At the PBE level, Ag2BiSb (silver bismuth antimonide) (P-6m2) shows a ρ of 8.954 g/cm^3, an average nearest-neighbor distance of 2.883 Å, a lattice constant a of 4.539 Å, a c lattice constant of 5.679 Å and an Ag-site bond length averaged over the 8 nearest neighbours of 2.945 Å.
According to PBEsol, rock-salt sodium fluoride has a ρ of 2.813 g/cm^3, an average nearest-neighbor distance of 2.314 Å, a lattice constant a of 4.628 Å and a Na-site bond length averaged over the 6 nearest neighbours of 2.314 Å. Measurements on it find a density of 2.79 g/cm³ (cubic, single crystal, 298 K) and a = 4.62 Å (298 K).
At the r2SCAN level, NdNiAs (neodymium nickel arsenide) (P6_3/mmc) shows a ρ of 7.87 g/cm^3, an energy above the lowest-energy combination of other phases of 40 meV/atom and an electronic DOS g(E_F) of 0.44 per eV per atom.
At the r2SCAN level, the Ba-In compound BaIn2 (P6_3/mmc) shows a ρ of 6.12 g/cm^3, an energy above the lowest-energy combination of other phases of 18 meV/atom, a crystal binding energy relative to isolated atoms of 2.92 eV per atom and an electronic DOS g(E_F) of 0.04 per eV per atom.